trigonal K$_{2}$PoF$_{6}$ (P$\bar{3}$1m, no. 162) / harmonic phonons in HSE06 (as a correction to r2SCAN's) / ω$_{upper}$/ω$_{lower}$ of the lowest phonon gap (HSE06, 1 if none): 1.47 / zero-point vibrational energy calculated with HSE06: 34.6 meV per atom / S$_{vib}$ (298 K, HSE06): 315.9 J/(mol K) / harmonic vibrational specific heat C$_{v}$ at T = 298 K calculated with HSE06: 205.2 J/(mol K)
cubic BaSnO3 (Pm-3m) / PBEsol / min. optical phonon freq. at Γ (imag. as negative): 125.0 cm⁻¹ / mean coefficient of linear thermal expansion at T = 300 K: 9.866 ×10⁻⁶ K⁻¹ / thermodynamic Grüneisen parameter γ$_{th}$ at 300 K: 1.826 / heat capacity at 300 K under constant pressure: 106.15 J/(mol K) / entropy at 298.15 K: 126.40 J/(mol K) [measured: linear thermal expansion coefficient = 9.3 10⁻⁶/K (polycrystal, 95% dense, 300 to 1773 K)]
La3SbSe2 (P63/mmc) / PBEsol, harmonic, at constant volume / constant-volume heat capacity at 298 K (PBEsol, harmonic approximation): 145.2 J/(mol K)
zinc blende gallium nitride (GaN) (F$\bar{4}$3m, no. 216) / PET-OMAD-S (machine-learned potential) / mean coefficient of linear thermal expansion at T = 300 K: 4.106 ×10⁻⁶ K⁻¹ / thermodynamic Grüneisen parameter γ$_{th}$ at 300 K: 0.848 / heat capacity at 300 K under constant pressure: 35.94 J/(mol K) / entropy at 298.15 K: 33.54 J/(mol K) [measured: GaN (P63mc): heat capacity = 36 J/(mol K), standard entropy = 36.5 J/(mol K) (powder, 298 K, heat-capacity calorimetry); GaN (hexagonal, P63mc): linear thermal expansion coefficient = 5.59 10⁻⁶/K (used for in-plane mismatch)]
AlB2-type zirconium diboride (ZrB2), P = 5 GPa / PET-OMAD-S (machine-learned potential) / min. optical phonon freq. at Γ (imag. as negative): 454.9 cm⁻¹ / mean coefficient of linear thermal expansion at T = 300 K: 5.524 ×10⁻⁶ K⁻¹ / CTE perpendicular to c at 300 K: 3.827 ×10⁻⁶ K⁻¹ / α$_{c}$ at 300 K: 8.918 ×10⁻⁶ K⁻¹ / thermodynamic Grüneisen parameter γ$_{th}$ at 300 K: 1.413 / heat capacity at 300 K under constant pressure: 49.08 J/(mol K) [measured: ZrB2 (AlB2 type, P6/mmm) at ambient pressure: heat capacity = 48.37 J/(mol K) (298 K); ZrB2 (P6/mmm) at ambient pressure: linear thermal expansion coefficient = 5.69 10⁻⁶/K (298 to 773 K), linear thermal expansion coefficient = 6.6 10⁻⁶/K (polycrystal, in the basal plane, 298 to 1023 K, high-temperature X-ray diffraction), linear thermal expansion coefficient = 5.9 10⁻⁶/K (along c, 300 K, high-temperature X-ray powder diffraction)]
tetragonal Ni$_{2}$ZrSi$_{2}$ (I4/mmm, no. 139) / PET-OMAD-S (machine-learned potential) / min. optical phonon freq. at Γ (imag. as negative): 165.7 cm⁻¹ / mean coefficient of linear thermal expansion at T = 300 K: 7.929 ×10⁻⁶ K⁻¹ / thermodynamic Grüneisen parameter γ$_{th}$ at 300 K: 1.458 / heat capacity at 300 K under constant pressure: 110.15 J/(mol K) / entropy at 298.15 K: 127.10 J/(mol K)
tetragonal Pd$_{3}$Ge (I4/mcm, no. 140) / r2SCAN, harmonic / upper bound over lower bound of the lowest forbidden phonon frequency range (DFT-r2SCAN, 1 if there is none): 1.06 / zero-point energy (r2SCAN): 25.5 meV per atom / S$_{vib}$(298 K, r2SCAN): 154.0 J/(mol K)
otavite (cadmium carbonate) (CdCO3) / PBEsol / mean coefficient of linear thermal expansion at T = 300 K: 8.244 ×10⁻⁶ K⁻¹ / thermodynamic Grüneisen parameter γ$_{th}$ at 300 K: 1.009 / heat capacity at 300 K under constant pressure: 81.85 J/(mol K) / entropy at 298.15 K: 98.00 J/(mol K) [measured: linear thermal expansion coefficient = 18.98 10⁻⁶/K (calcite type, along c, 298 K), heat capacity = 82.39 J/(mol K) (G0_2 (calcite type), 298.15 K), standard entropy = 25.2 cal/(mol K) (298 K)]
hexagonal ZrMoC$_{2}$ (P$\bar{6}$m2, no. 187) / PBEsol / entropy at 298.15 K: 66.24 J/(mol K)
tetragonal TlNiCoSe$_{2}$ (I$\bar{4}$m2, no. 119) / a learned potential, harmonic, at constant volume, on a structure that the potential relaxed and DFT didn't / harmonic phonon heat capacity at 298 K calculated with a machine-learned potential: 119.5 J/(mol K)
rock salt lithium bromide (LiBr) / PBEsol / mean coefficient of linear thermal expansion at T = 300 K: 43.51 ×10⁻⁶ K⁻¹ / thermodynamic Grüneisen parameter γ$_{th}$ at 300 K: 1.917 / heat capacity at 300 K under constant pressure: 50.62 J/(mol K) / entropy at 298.15 K: 71.86 J/(mol K) [measured: linear thermal expansion coefficient = 49 10⁻⁶/K (rock-salt), Grüneisen parameter = 1.94 (NaCl structure, from thermal data), heat capacity = 48.9 J/(mol K) (300 K), standard entropy = 74.3 J/(mol K) (298.15 K, evaluated compilation)]
half-Heusler yttrium platinum antimonide (YPtSb) / r2SCAN+rVV10, harmonic / S$_{vib}$(298 K, r2SCAN): 115.8 J/(mol K) / lowest r2SCAN phonon frequency at zone-boundary points q = G/2 (negative if imaginary): 69 cm⁻¹ / r2SCAN frequency of the highest-lying Γ phonon before the LO-TO correction: 188 cm⁻¹ / mode-averaged phonon frequency ω$_{avg}$ from the r2SCAN meta-GGA: 132 cm⁻¹ / zero-point energy (r2SCAN): 24.6 meV per atom / upper bound over lower bound of the lowest forbidden phonon frequency range (DFT-r2SCAN, 1 if there is none): 1.2
LaPtSb (F-43m), element: Pt / r2SCAN, harmonic, at constant volume / r2SCAN harmonic phonon heat capacity at 298 K: 73.2 J/(mol K)
α-titanium (Ti) (P6$_{3}$/mmc, no. 194) / PBEsol / min. optical phonon freq. at Γ (imag. as negative): 126.7 cm⁻¹ / mean coefficient of linear thermal expansion at T = 300 K: 7.442 ×10⁻⁶ K⁻¹ / thermodynamic Grüneisen parameter γ$_{th}$ at 300 K: 1.104 / heat capacity at 300 K under constant pressure: 24.31 J/(mol K) / entropy at 298.15 K: 31.73 J/(mol K) [measured: linear thermal expansion coefficient = 8.35 10⁻⁶/K (hcp), Grüneisen parameter = 1.15 (295 K, from tabulated expansion), heat capacity = 25 J/(mol K) (298.15 K, evaluated compilation), standard entropy = 30.7 J/(mol K) (298.15 K, evaluated compilation)]
NaSnSb (P63mc), temperature: 300 / PET-OMAD, anharmonic (SCPH), at 300 K (on a structure that the potential relaxed and DFT didn't) / SCPH atomic volume at 300 K using a machine learning interatomic potential: 31.64 Å³ per atom / S$_{vib}$ (300 K, SCPH, MLIP): 137.7 J/(mol K)
zinc blende boron phosphide (BP) (F$\bar{4}$3m, no. 216), P = 20 GPa / PET-OMAD-S (machine-learned potential) / mean coefficient of linear thermal expansion at T = 300 K: 1.729 ×10⁻⁶ K⁻¹ / thermodynamic Grüneisen parameter γ$_{th}$ at 300 K: 0.562 / heat capacity at 300 K under constant pressure: 27.58 J/(mol K) / entropy at 298.15 K: 19.758 J/(mol K) [measured: BP (zincblende, F-43m) at ambient pressure: linear thermal expansion coefficient = 3.65 10⁻⁶/K, heat capacity = 7.5 cal/(mol K), standard entropy = 26.8 J/(mol K) (298.15 K)]
cubic Cd$_{4}$B$_{6}$O$_{13}$ (I$\bar{4}$3m, no. 217), element: Cd / r2SCAN, harmonic / upper bound over lower bound of the lowest forbidden phonon frequency range (DFT-r2SCAN, 1 if there is none): 1.06 / zero-point energy (r2SCAN): 102.2 meV per atom / S$_{vib}$(298 K, r2SCAN): 324 J/(mol K) / r2SCAN Cd-projected mean phonon frequency ⟨ω⟩: 135 cm⁻¹ / mean force constant of Cd (r2SCAN): 175 N/m / single-axis r.m.s. atomic displacement √⟨u²⟩ of Cd at T = 0 K (r2SCAN meta-GGA): 0.0371 angstrom
orthorhombic V$_{3}$Mn$_{2}$Ni (Cmcm, no. 63), element: Ni / a learned potential, harmonic, at constant volume, on a structure that the potential relaxed and DFT didn't / harmonic phonon heat capacity at 298 K calculated with a machine-learned potential: 135.6 J/(mol K)
hexagonal KLuHgF$_{6}$ (P$\bar{6}$, no. 174) / PBEsol, harmonic / ratio of upper to lower edge frequency of the lowest phonon band gap (PBEsol, 1 if no gap): 1 / PBEsol zero-point energy: 40.6 meV per atom / S$_{vib}$ (298 K, PBEsol): 260.1 J/(mol K)
cubic Tb$_{2}$MgPd (Fm$\bar{3}$m, no. 225) / a learned potential, quasi-harmonic to first order, at constant pressure, on a structure that the potential relaxed and DFT didn't / molar heat capacity C$_{p}$ at 300 K using a machine-learning force field: 102.0 J/(mol K)
trigonal Li$_{2}$BaHgSb$_{2}$ (P3m1, no. 156) / PBEsol, quasi-harmonic to first order, at constant pressure, with the electrons' part, if any / PBEsol specific heat at constant pressure at 300 K: 147.0 J/(mol K)
orthorhombic YbNiIn$_{4}$ (Cmcm, no. 63), element: Ni / a learned potential, harmonic, on a structure that the potential relaxed and DFT didn't / upper-to-lower edge frequency ratio of the lowest phonon band gap (machine-learning potential, 1 if no gap): 1.08 / MLIP zero-point energy E$_{ZPE}$: 20.5 meV per atom / S$_{vib}$ (298 K, MLIP): 262.2 J/(mol K) / centroid of the Ni partial VDOS from a machine-learned force field (MLFF): 168 cm⁻¹ / MLIP-predicted per-axis RMS thermal displacement of Ni atoms at 298 K: 0.093 angstrom
orthorhombic Y$_{3}$Tc$_{5}$NiSi$_{6}$ (F222, no. 22) / PET-OMAD, quasi-harmonic to first order, at constant pressure (on a structure that the potential relaxed and DFT didn't) / molar heat capacity C$_{p}$ at 300 K using a machine-learning force field: 336 J/(mol K)
tetragonal NdAuSb$_{2}$ (P4/nmm, no. 129) / PBEsol, harmonic / S$_{vib}$ (298 K, PBEsol): 186.4 J/(mol K) / min ω$_{ph}$(q) over cell-doubling q (PBEsol, < 0 if imaginary): 26 cm⁻¹ / ω$_{max}$(Γ) (PBEsol, no NAC): 158 cm⁻¹ / PBEsol mean phonon frequency ⟨ω⟩: 96 cm⁻¹ / PBEsol zero-point energy: 17.9 meV per atom / ratio of upper to lower edge frequency of the lowest phonon band gap (PBEsol, 1 if no gap): 1
hexagonal Ca$_{3}$SbN (P6$_{3}$/mmc, no. 194), temperature: 300 / self-consistent phonons (a learned potential corrected by r2SCAN, on DFT's structure as the potential relaxed it when warm) / SCPH phonon entropy S$_{ph}$(300 K) from an ML potential with an r²SCAN correction: 150.5 J/(mol K) / dynamical stabilization temperature (SCPH, r2SCAN-corrected potential): 0.0 K
cubic Ta$_{3}$Mo (Fm$\bar{3}$m, no. 225) / PET-OMAD-S (machine-learned potential) / mean coefficient of linear thermal expansion at T = 300 K: 7.866 ×10⁻⁶ K⁻¹ / thermodynamic Grüneisen parameter γ$_{th}$ at 300 K: 1.938 / heat capacity at 300 K under constant pressure: 97.56 J/(mol K) / entropy at 298.15 K: 153.84 J/(mol K)
rock salt rubidium bromide (RbBr) (Fm$\bar{3}$m, no. 225) / PBE / mean coefficient of linear thermal expansion at T = 300 K: 44.16 ×10⁻⁶ K⁻¹ / thermodynamic Grüneisen parameter γ$_{th}$ at 300 K: 1.659 / heat capacity at 300 K under constant pressure: 52.72 J/(mol K) / entropy at 298.15 K: 111.52 J/(mol K) [measured: linear thermal expansion coefficient = 38 10⁻⁶/K (NaCl type), Grüneisen parameter = 1.45 (rock-salt, single crystal, 270 K, from measured expansion, with interpolated compressibility), heat capacity = 51.4 J/(mol K) (283 K), standard entropy = 109.96 J/(mol K) (298 K)]
trigonal Ga$_{2}$AlAs$_{3}$ (P3m1, no. 156) / PBEsol / min. optical phonon freq. at Γ (imag. as negative): 57.61 cm⁻¹ / mean coefficient of linear thermal expansion at T = 300 K: 5.126 ×10⁻⁶ K⁻¹ / CTE perpendicular to c at 300 K: 5.075 ×10⁻⁶ K⁻¹ / α$_{c}$ at 300 K: 5.229 ×10⁻⁶ K⁻¹ / thermodynamic Grüneisen parameter γ$_{th}$ at 300 K: 0.650 / heat capacity at 300 K under constant pressure: 137.52 J/(mol K)
tetragonal TaAs$_{2}$ (tantalum diarsenide) (I4/mmm, no. 139) / PET-OMAD-S (machine-learned potential) / entropy at 298.15 K: 110.73 J/(mol K)
B-V2O5 (C2/c) / r2SCAN, quasi-harmonic to first order, at constant pressure, with the electrons' part, if any / C$_{P}$ (r²SCAN, T = 300 K): 124.6 J/(mol K) [measured: V2O5 (Pmmn): heat capacity = 130 J/(mol K) (298 K)]
orthorhombic BaAl$_{4}$ (Fmmm, no. 69) / PBEsol (remark: doubtful: differences from other cells or methods may come from unequal k-meshes, smearings or other settings) / mean coefficient of linear thermal expansion at T = 300 K: 13.82 ×10⁻⁶ K⁻¹ / thermodynamic Grüneisen parameter γ$_{th}$ at 300 K: 1.365 / heat capacity at 300 K under constant pressure: 116.35 J/(mol K) / entropy at 298.15 K: 151.90 J/(mol K)
rock salt scandium monoselenide (ScSe) (Fm$\bar{3}$m, no. 225) / r2SCAN, harmonic, at constant volume / r2SCAN harmonic phonon heat capacity at 298 K: 47.4 J/(mol K)